When CaPdZn2 (Cmcm) is calculated with DFT (r2SCAN), the volume per atom is 18.7 Å^3/atom.

When ordered Mg0.8Zn0.2S0.4Se0.6 (Imm2) ((001) in-plane biaxial strain of +1.5%) is calculated with PET-MAD-S 1.6 (machine-learned potential), the volume per atom is 24.3 Å^3/atom.

We ran DFT (r2SCAN) on ordered ThMg0.5Zn0.5AsN (P-4m2) and found that its volume per atom is 19.5 Å^3/atom.

We ran DFT (r2SCAN) on CrSnO4 (Cmmm) and found that its volume per atom is 10.8 Å^3/atom.

We ran hybrid DFT (HSE06) on ZnAl2O4 spinel (Fd-3m) (-1.5% uniaxial strain along [110]) and found that its volume per atom is 9.4 Å^3/atom. In the lab, unstrained ZnAl2O4 (Fd-3m) shows a volume of 9.46 Å³/atom (diffraction).

We ran DFT (r2SCAN) on FePt9In2 (P4/mmm) and found that its volume per atom is 15.7 Å^3/atom.

We ran DFT (r2SCAN) on Hg2CuTi-type Mn2NiAl and found that its volume per atom is 12.9 Å^3/atom.

We ran r²SCAN+rVV10 on IrPdSb6 (C2/m) and found that its volume per atom is 25.8 Å^3/atom.

When SrHgGeSe4 (Ama2) (P = 2 GPa) is calculated with PET-OMAD-S+D3(BJ) (machine-learned potential), the volume per atom is 24.5 Å^3/atom. Experimentally, SrHgGeSe4 (Ama2) at ambient pressure has a volume of 27.61 Å³/atom (293 K, diffraction).

When Ba2TiS4 (I4/mmm) is calculated with r²SCAN+rVV10, the volume per atom is 25.2 Å^3/atom. Experiment gives Ba2TiS4 (Pnma) a volume of 27.27 Å³/atom (diffraction).

When V4TiNbGa4 (P4/m) is calculated with PET-MAD-S 1.6 (machine-learned potential), the volume per atom is 14.7 Å^3/atom.

We ran HISS on ScRuGa (Imma) and found that its volume per atom is 16.2 Å^3/atom.

When D022 VPt3 (I4/mmm) is calculated with DFT (r2SCAN), the volume per atom is 14.7 Å^3/atom. Measurements on VPt3 (I4/mmm) find a volume of 14.36 Å³/atom (diffraction).

When Ti6CSe2 (C2/m) is calculated with DFT (r2SCAN), the volume per atom is 14.8 Å^3/atom.

We ran LAK on V2CAs (P63/mmc) and found that its volume per atom is 12.0 Å^3/atom.

When K3CuZn2F9 (C2/m) is calculated with r²SCAN+U, the volume per atom is 13.2 Å^3/atom.

We ran OFR2 on La3Pd4Ag4 (Immm) and found that its volume per atom is 21.4 Å^3/atom.

We ran r²SCAN+rVV10 on CsYMgSe3 (Cmcm) and found that its volume per atom is 30.9 Å^3/atom.

When CsHo3Te5 (Pnma) is calculated with r²SCAN+rVV10, the volume per atom is 36.9 Å^3/atom.

When Mg3NiCl8 (R-3m) is calculated with r²SCAN+U+rVV10, the volume per atom is 21.6 Å^3/atom.

When Sc4ZrN5 (I4/m) ((100) in-plane biaxial strain of -0.5%) is calculated with DFT-PBEsol, the volume per atom is 11.2 Å^3/atom.

We ran DFT (r2SCAN) on Y6AuP2Se3 (C2/m) and found that its volume per atom is 24.0 Å^3/atom.

When rock-salt europium monoxide is calculated with r²SCAN0, the volume per atom is 16.7 Å^3/atom. In experiments on EuO (Fm-3m), the volume is 17.01 Å³/atom (diffraction).

We ran DFT (r2SCAN) on Cr2PtCu (P4/mmm) and found that its volume per atom is 13.7 Å^3/atom.

We ran GAM on NbRu4Ge3 (I4/mmm) and found that its volume per atom is 14.2 Å^3/atom.

When NiBiAs (P21/c) is calculated with DFT (r2SCAN), the volume per atom is 19.8 Å^3/atom.

When Na4LiCe3S8 (R-3m) is calculated with DFT (r2SCAN), the volume per atom is 23.2 Å^3/atom.

We ran PET-OMAD-S (machine-learned potential) on orthorhombic lanthanum yttrium oxide (Pnma) ((001) in-plane biaxial strain of -1.2%) and found that its volume per atom is 15.0 Å^3/atom.

When Rb2HgF6 (Fm-3m) is calculated with DFT (r2SCAN), the volume per atom is 17.9 Å^3/atom.

We ran optPBE-vdW on Pd2GaAl2 (C2/m) and found that its volume per atom is 16.6 Å^3/atom.

We ran DFT (r2SCAN) on Gd2UO6 (P-3m1) and found that its volume per atom is 13.2 Å^3/atom.

We ran DFT-PBEsol on In2AlPAs2 (P3m1) (P = 3 GPa) and found that its volume per atom is 24.4 Å^3/atom.